## DyFeO3 (space group R3c)
HSE results
remark: 4f levels left out
calculated band gap: 3.97 eV
measured: DyFeO3 (Pnma): band gap 2.1 eV (nanostructure)

## Fe3MnPtNi7 (space group Pmmm)
SevenNet-0 (machine-learned potential) results
shear modulus (Hill average): 51.31 GPa
Young's modulus (Hill average): 138.6 GPa
Poisson's ratio (Hill average): 0.351
longitudinal speed of sound in a polycrystal: 4.762 km/s
transverse speed of sound in a polycrystal: 2.283 km/s
elastic Debye temperature: 337.2 K

## monoclinic LaY2Ni4Zn2 (20-1) (space group C2/m), top layer half a plane of La, then Y
r²SCAN results
surface energy: 1.21 J/m2

## orthorhombic RhOsO4 (space group Cmmm)
r²SCAN results
states at Fermi level with spin-orbit coupling: 0.16 per eV per atom
cohesive energy with spin-orbit coupling: 5.19 eV/atom

## RuGa2 (space group Fddd), +2% biaxial strain in the (100) plane
r²SCAN results
lowest optical phonon at the zone centre (negative if imaginary): 84.23 cm⁻¹

## BaCaGa3 (space group Cmcm)
r²SCAN results
interband ε2 (0.5 eV): 30
interband ε2 (0.75 eV): 17
interband ε2 (1 eV): 22
interband ε2 (1.25 eV): 19
interband ε2 (1.5 eV): 17
interband ε2 (2 eV): 15

## tetragonal Ga2AsP (100) [zincblende (110)]/tetragonal Zr3GeO8 (101) heterostructure
r²SCAN+rVV10 with HSE06 band edges results
valence offset (film less substrate): 2.68 eV
conduction offset (film less substrate): -1.27 eV

## tetragonal NbWO4 (space group I4_1md)
r²SCAN results
calculated band gap: 0.00 eV

## triclinic C19H15N3O (space group P-1)
r²SCAN+rVV10 results
volume: 9.2 Å³/atom

## monoclinic Y4RuZn (space group C2/c)
r²SCAN results
plasma frequency: 1.96 eV
rms Fermi velocity: 2.26 ×10⁵ m/s
resistivity times mean free path: 31.7 ×10⁻¹⁶ Ω m²
lowest plasma frequency: 1.81 eV
highest plasma frequency: 2.12 eV
resistivity times mean free path along best axis: 28.2 ×10⁻¹⁶ Ω m²

## SrCuMnGe2 (space group C2)
PET-OMat-S (machine-learned potential) results
remark: not the ground state
volume: 19.4 Å³/atom

## hexagonal CrNiGe (space group P-62m)
r²SCAN results
states at the Fermi level per eV per atom of its element (Cr 3d): 0.47
states at the Fermi level per eV per atom of its element (Ni 3d): 0.31
states at the Fermi level per eV per atom of its element (Ge 4s): 0.030
states at the Fermi level per eV per atom of its element (Ge 4p): 0.21

## PbPo (space group F-43m)
PBEsol+SOC results
remark: without LO-TO splitting
highest zone-center phonon frequency: 85 cm-1

## a-Si27.8Y11.4O37.1N23.7
r²SCAN+rVV10 results
remark: a learned potential made the glass
density: 3.552 g/cm³
Young's modulus: 123.879 GPa
mean coordination of the cations: 4.689
mean bond length: 1.948 Å
formation energy: -2.439 eV/atom

## monoclinic CaYCuO3 (space group P2_1/m)
r²SCAN results
net magnetic moment: 0.00 μB/atom

## trigonal Hf2VS3Te3 (space group P3m1)
r²SCAN+rVV10 results
density of states within about 0.2 eV of the Fermi level: 0.396 states/eV per atom
spin polarisation near the Fermi level: 54.71 %
largest spin moment on one atom: 1.608 μB

## V2Co2GaSb (space group I-42d)
r²SCAN results
mean electron effective mass: 0.67 m_e

## monoclinic Sr5Ga6O14 (space group P2_1/c), Li_Sr, 4e Wyckoff site, (x, y, z) = (0.16, 0.09, 0.47)
r²SCAN with HSE06 band edges results
remark: further charges may be stable
emission width at 300 K (electron capture at charge 0): 0.69 eV

## orthorhombic ZrWCo (space group Imma)
r²SCAN results
shear modulus: 63 GPa
Young's modulus: 170 GPa

## Ti2AgN (space group Cmcm)
r²SCAN results
formation energy: -1.03 eV/atom

## tetragonal Tl3Mn2Cl2F5 (space group I4/mmm)
r²SCAN+U+rVV10 results
largest spin moment within a sphere: 4.20 μB

## Ba2LuInSe5 (space group Cmc21)
r²SCAN+rVV10 results
mean on site force constant (Ba): 70 N/m
mean on site force constant (Lu): 115 N/m
mean on site force constant (In): 142 N/m
mean on site force constant (Se): 92 N/m

## In3GaAs4 (space group P-4m2)
AM05 results
lowest optical phonon at the zone centre (negative if imaginary): 48.83 cm⁻¹

## M-type TbTaO4, Ta_Tb, at the defect's most favorable μ limit
r²SCAN with HSE06 band edges results
remark: further charges may be stable
formation energy with Fermi level at valence band top (charge +2): -6.57 eV
formation energy with Fermi level at valence band top (charge +1): -2.62 eV
formation energy with Fermi level at valence band top (charge 0): 2.24 eV
formation energy with Fermi level at valence band top (charge -1): 7.42 eV

## rhombohedral LaY2Pt9 (0001) (space group R-3m)
r²SCAN results
remark: on the Pt side of (0001), nearest to Pt
barrier to splitting gaseous H2 in r2SCAN: 0.009 eV

## CsAlMo2O8 (space group P-3m1), electrons
HSE06 + spin-orbit coupling results
Seebeck coefficient at 900 K (doping 1e+18 per cm³): -834 μV/K
Seebeck coefficient at 900 K (doping 1e+19 per cm³): -636 μV/K
Seebeck coefficient at 900 K (doping 1e+20 per cm³): -438 μV/K
Seebeck coefficient at 900 K (doping 1e+21 per cm³): -238 μV/K

## trigonal Ca2NiMnO6 (space group P312)
r²SCAN+U and HSE06 results
static dielectric constant: 10.6

## rhombohedral AgAsSe2 (space group R-3m), holes
HSE06 + spin-orbit coupling results
Seebeck coefficient at 600 K (doping 1e+18 per cm³): 59 μV/K
Seebeck coefficient at 600 K (doping 1e+19 per cm³): 418 μV/K
Seebeck coefficient at 600 K (doping 1e+20 per cm³): 289 μV/K
Seebeck coefficient at 600 K (doping 1e+21 per cm³): 118 μV/K

## cubic Ti6Rh7Al16 (space group Fm-3m), Rh_Ti⁰, 29 atoms per supercell
DFT-LDA results
density of states within about 0.4 eV of the Fermi level: 0.507 states/eV per atom

## monoclinic Al2Ga2NAs3 (space group Cm)
PBE0 results
volume: 19.2 Å³/atom

## hexagonal Hf2ZrAl6 (space group P6/mmm)
MS0 results
calculated band gap: 0.00 eV

## orthorhombic AgInSe2 (space group Cmmm)
r²SCAN+rVV10 results
density: 5.40 g/cm³
cohesive energy: 3.25 eV/atom
measured: AgInSe2 (I-42d): cohesive energy 3.122 eV per atom (mass spectrometry); AgInSe2 (chalcopyrite, I-42d): density 5.82 g/cm³ (298 K)